Calculated properties

When a Mg-on-Ag antisite defect (MgAg) in alpha-MgAgSb (Wyckoff position 4a (0, 0, 0.25)) is calculated with HSE06 hybrid DFT (remark: further charges may be stable), the transition level above valence band (+1/0) is 0.30 eV and the transition level below conduction band (+1/0) is 0.00 eV.

We ran r2SCAN + spin-orbit coupling on holes in Sr2SnBiP (P21/m) (remark: The undoped crystal's own electrons and holes change the coefficient by 10 μV/K or more up to 10¹⁹ per cm³ at 600 K and up to 10²⁰ at 900 K, and the second set's often at heavier doping and lower temperature too. Those values, of which some even have their sign reversed, hang on the gap, and on giving electrons and holes the same relaxation time. r2SCAN usually makes a gap too narrow. HSE06 gives these bands a gap of 0.40 eV) and found that its highest power factor over relaxation time (300 K) is 4.9 ×10¹⁰ W/(m K² s), its highest power factor over relaxation time (600 K) is 12 ×10¹⁰ W/(m K² s) and its highest power factor over relaxation time (900 K) is 18 ×10¹⁰ W/(m K² s).

When ZnCd$_{5}$O$_{6}$ (No. 157) is calculated with HSE06 hybrid DFT, the calculated band gap is 1.23 eV. Measurements on ZnCd5O6 (alloy, Fm-3m) find an optical gap of 2.88 eV (film, optical absorption).

When RbCaCdF$_{6}$ (No. 74) is calculated with r2SCAN meta-GGA, the energy above hull is 85 meV/atom, the cohesive energy is 3.87 eV/atom and the density is 3.85 g/cm³.

When Sr$_{5}$YTe$_{6}$ (No. 12) is calculated with r2SCAN+rVV10 (remark: metallic, and in good metals electrons carry most of the heat), the bulk over shear modulus is 1.61, the longitudinal sound speed is 3.84 km/s, the transverse sound speed is 2.24 km/s, the mean sound speed is 2.48 km/s, the Debye temperature is 226 K and the minimum lattice thermal conductivity is 0.43 W/(m K).

When MoInSn (No. 70) is calculated with r2SCAN meta-GGA, the colour CIELAB (L*) is 74, the colour CIELAB (a*) is 1, the colour CIELAB (b*) is 0.00 and the colour CIELAB (C*) is 1.

We ran r2SCAN+U+rVV10 on Mn$_{2}$H$_{2}$I$_{7}$ (No. 1) and found that its nearest neighbours (H–I) is 1.64 Å and its nearest neighbours (Mn–I) is 2.72 Å.

We ran r2SCAN meta-GGA on silicon boron aluminum yttrium oxynitride glass (B/(Si+B+Al+Y) = 0.21, Al/(Si+B+Al+Y) = 0.16, Y/(Si+B+Al+Y) = 0.09, N/(N+O) = 0.47) (remark: a learned potential made the glass) and found that its static dielectric constant is 7.787.

When BiInAl$_{2}$Se$_{6}$ (No. 15) is calculated with r2SCAN + spin-orbit coupling, the r2SCAN gap with the coupling is 1.20 eV.

We ran r2SCAN + spin-orbit coupling on TiV2Co (Immm) and found that its spin magnetisation is 0.13 T.

When Tl$_{2}$Hg$_{2}$NiCl$_{8}$ (No. 2) is calculated with r2SCAN+U+rVV10 shifted to the HSE06 gap, the refractive index at 589 nm (at 54° from a) is 1.98, the refractive index at 589 nm (at 21° from c) is 2.00 and the refractive index at 589 nm (at 42° from a) is 2.19.

When the (20$\bar{3}$) face of K$_{3}$Sc$_{7}$Zr$_{3}$S$_{15}$ (No. 8) is calculated with r2SCAN meta-GGA, the surface energy is 0.51 J/m².

When In$_{14}$SnBi (No. 123) is calculated with r2SCAN meta-GGA, the elastic constant (C11) is 58.6 GPa, the elastic constant (C12) is 29.8 GPa, the elastic constant (C13) is 40.4 GPa, the elastic constant (C33) is 40.4 GPa, the elastic constant (C44) is 2.7 GPa and the elastic constant (C66) is 1.4 GPa.

When BaAl$_{4}$O$_{7}$ (No. 15) is calculated with r2SCAN meta-GGA, the rms displacement at 298 K (Ba, a) is 0.105 Å, the rms displacement at 298 K (Ba, b) is 0.080 Å, the rms displacement at 298 K (Ba, c) is 0.095 Å, the rms displacement at 298 K (Al, a) is 0.073 Å, the rms displacement at 298 K (Al, b) is 0.071 Å and the rms displacement at 298 K (Al, c) is 0.067 Å.

We ran r2SCAN+U+rVV10 shifted to the HSE06 gap on K$_{3}$NaCr$_{2}$Br$_{9}$ (No. 164) and found that its calculated onset above band gap is 0.02 eV, its onset of direct absorption at 10 per μm is 0.58 eV, its direct absorption at 589 nm is 2.7 per μm and its efficiency of an ideal solar cell 0.5 μm thick by direct absorption is 10.9 %.

We ran optB88-vdW on RhPdBi4 (P4/mmm) and found that its volume is 27.5 Å³ per atom.

We ran DFT (PBEsol) on AuRhO$_{2}$ (No. 194) (remark: doubtful) and found that its mean electronic relative permittivity is 15.71 and its long-wavelength refractive index (mean over directions) is 3.963.

We ran MVS on PdCu$_{4}$Sn (No. 216) and found that its density of states within about 0.2 eV of the Fermi level is 0.477 states/eV per atom.

We ran r2SCAN meta-GGA on MoB$_{4}$ (No. 194) and found that its formation energy is -0.26 eV per atom.

When a substitutional Al impurity at the Zn site (AlZn) in CdZn$_{3}$O$_{4}$ (No. 31) (Wyckoff position 2a (0, 0.82, 0.5)) is calculated with HSE06 hybrid DFT (remark: further charges may be stable), the transition level above valence band (+1/0) is 1.96 eV and the transition level below conduction band (+1/0) is 0.02 eV.

We ran r2SCAN+DMFT at 600 K on CaVN2 (P4/nmm) (double counting: following, bands: r2scan, kelvin: 600) and found that its magnetic ions' share of the states at the poorer edge of the gap by DMFT, taken as 0 if there is no gap or a wide band sets it is 0.00 %.

We ran r2SCAN meta-GGA on IrSi3P2 (P1) and found that its elastic constant (C44) is 88.6 GPa, its elastic constant (C55) is 120 GPa, its elastic constant (C66) is 122 GPa, its elastic constant (C14) is 6.3 GPa, its elastic constant (C15) is 3.1 GPa and its elastic constant (C16) is -19.3 GPa.

When Hg on Se's site in BaHgSe2 (Pmc21) (site 2a at 0 0.23 0.62, in the growth that favours it most) is calculated with r2SCAN+rVV10 with HSE06 band edges, the formation energy with Fermi level in mid gap is 0.70 eV.

We ran r2SCAN meta-GGA on RbSc$_{3}$O$_{5}$ (No. 62) and found that its distance to the next valence band is 0.00 eV.

When Cs$_{2}$HgSe$_{2}$ (No. 55) is calculated with BLYP, the formation energy is -0.90 eV per atom.

When VMnCo4Si2 (R-3m) is calculated with r2SCAN + spin-orbit coupling, the spin magnetisation is 1.05 T.

We ran MACE-MPA-0 (machine-learned potential) on YGaOSe2 (P4/nmm) and found that its volume is 19.8 Å³ per atom.

When Y$_{6}$CrIn$_{2}$N$_{3}$ (No. 12) is calculated with DFT (PBEsol), the density of states within about 0.4 eV of the Fermi level is 0.609 states/eV per atom, the spin polarisation near the Fermi level is 8.68 %, the shear modulus (Hill average) is 41.84 GPa, the Young's modulus (Hill average) is 107.3 GPa, the highest zone-centre vibration of the computed cell is 424.8 cm⁻¹ and the largest spin moment on one atom is 4.172 μB.

We ran r2SCAN meta-GGA on Ac(HSO$_{4}$)$_{3}$ (No. 173) and found that its field gradient Vzz (Ac) is 5.08 ×10²¹ V/m², its field gradient's asymmetry (Ac) is 0.00, its field gradient Vzz (H) is 3.46 ×10²¹ V/m², its field gradient's asymmetry (H) is 0.14, its quadrupole coupling size (H) is 0.239 MHz and its highest NQR line (H) is 0.188 MHz.

When NdBiOS$_{2}$ (No. 129) is calculated with HSE06+D3, the volume is 21.4 Å³ per atom.

When TiFeIr$_{2}$ (No. 123) is calculated with r2SCAN meta-GGA, the plasma frequency is 4.11 eV, the rms Fermi velocity is 3.53 ×10⁵ m/s, the resistivity times mean free path is 12.3 ×10⁻¹⁶ Ω m², the lowest plasma frequency is 3.58 eV, the highest plasma frequency is 5.01 eV and the resistivity times mean free path along best axis is 9.52 ×10⁻¹⁶ Ω m².

We ran DFT-LDA on TiCo$_{4}$Pt$_{3}$ (No. 139) (under 9 GPa) and found that its net magnetic moment is 0.63 μB per atom.